DFT results

Crystal, Symmetry, Functional, Remark, Result, expt.
trigonal zinc silicon nitride, #156, PBEsol on HSE06 bands+SOC, -, "hole mobility at 300 K (in the basal plane) 37.48 cm²/(V s); hole mobility at 300 K (along c) 11.57 cm²/(V s); hole mobility at 300 K (in the strained plane, on average) 24.53 cm²/(V s); hole mobility at 300 K (normal to the strained plane) 37.48 cm²/(V s)", -
wurtzite boron phosphide, -, PBEsol on HSE06 bands+SOC, doubtful, "hole mobility at 300 K (in the basal plane) 2110 cm²/(V s); hole mobility at 300 K (along c) 1655 cm²/(V s); hole mobility at 300 K (along the stress) 1655 cm²/(V s); hole mobility at 300 K (across the stress, on average) 2110 cm²/(V s)", "BP (F-43m): hole mobility = 500 cm²/(V s) (1e+18 carriers per cm³, 295 K); BP (adamantine, F-43m): hole mobility = 500 cm²/(V s) (300 K, Hall mobility); BP (zincblende, F-43m): hole mobility = 500 cm²/(V s) (300 K, heavy holes)"